Simulation summary

Task: estimate the r2SCANh result for CsAs3O4Cl2 [#1].
Answer: volume 24.5 Å³ per atom

Q: What does r2SCAN+rVV10 give for TaSeS [#164]?
A: The volume is 20.9 Å³ per atom.

Task: estimate the HSE06+D3 result for BiBO3 [#182].
Answer: volume 12.9 Å³ per atom
In the lab, BiBO3 (P21/c) shows a volume of 13.07 Å³/atom (diffraction).

Q: What does DFT (r2SCAN) give for HfPtSn [F-43m]?
A: The volume is 21.2 Å³ per atom.
As measured, it has a volume of 20.94 Å³/atom (diffraction).

Q: What does DFT (r2SCAN) give for anti-K2NiF4-type Ca4Bi2O?
A: The volume is 26.4 Å³ per atom.

Task: estimate the PET-MAD-S 1.6+D3(BJ) (machine-learned potential) result for NiSi3P4 [#121] (+1% biaxial strain in the (001) plane).
Answer: volume 17.1 Å³ per atom
In experiments on unstrained NiSi3P4 (I-42m), the volume is 17.22 Å³/atom (diffraction).

Task: estimate the r2SCAN+rVV10 result for LiY(CN2)2 [#60].
Answer: volume 12.8 Å³ per atom

Q: What does r2SCAN+rVV10 give for MgTi2N2Cl4 [#12]?
A: The volume is 20.3 Å³ per atom.

Q: What does r2SCAN+rVV10 give for InPS4 [#82]?
A: The volume is 24.0 Å³ per atom.
Experimentally, it has a volume of 23.87 Å³/atom (diffraction).

Task: estimate the DFT-LDA result for ZrN [#194] (-1.5% biaxial strain in the (11-20) plane).
Answer: volume 11.4 Å³ per atom
In the lab, unstrained ZrN (Fm-3m) shows a volume of 11.99 Å³/atom (diffraction).

Q: What does RPBE give for AgCu2Al [#164]?
A: The volume is 15.0 Å³ per atom.

Task: estimate the DFT (r2SCAN) result for MgCuGe [#129].
Answer: volume 16.4 Å³ per atom

Task: estimate the PET-OMat-S (machine-learned potential) result for hcp Zn [#194].
Answer: volume 15.1 Å³ per atom
Measurements on it find a volume of 15.21 Å³/atom (diffraction).

Q: What does DFT (r2SCAN) give for V4Os3Si [#229]?
A: The volume is 13.5 Å³ per atom.

Task: estimate the DFT (PBEsol) result for cubic AlSb.
Answer: volume 29.3 Å³ per atom
Experimentally, it has a volume of 28.86 Å³/atom (diffraction).

Task: estimate the rSCAN result for ZB InP (at 2 GPa).
Answer: volume 25.0 Å³ per atom
In experiments on InP (F-43m) at ambient pressure, the volume is 25.03 Å³/atom (diffraction).

Q: What does DFT (r2SCAN) give for GdHf2TaB6 [Pm]?
A: The volume is 12.0 Å³ per atom.

Task: estimate the r2SCAN+U+rVV10 result for MnScO3 [#2].
Answer: volume 11.0 Å³ per atom

Task: estimate the DFT (PBEsol) result for Si3GeC2 [#9].
Answer: volume 13.2 Å³ per atom

Q: What does DFT (r2SCAN) give for HfSiC2 [#160] (-1.2% biaxial strain in the (0001) plane)?
A: The volume is 12.9 Å³ per atom.

Task: estimate the DFT (PBE) result for YUAs2 [#166].
Answer: volume 24.4 Å³ per atom

Q: What does DFT-LDA give for Na4HI3 [Pm-3m]?
A: The volume is 28.6 Å³ per atom.

Task: estimate the r2SCAN+rVV10 result for Ba3BiN [#194].
Answer: volume 33.5 Å³ per atom

Task: estimate the DFT (r2SCAN) result for PbNbS2 [P-6m2].
Answer: volume 21.5 Å³ per atom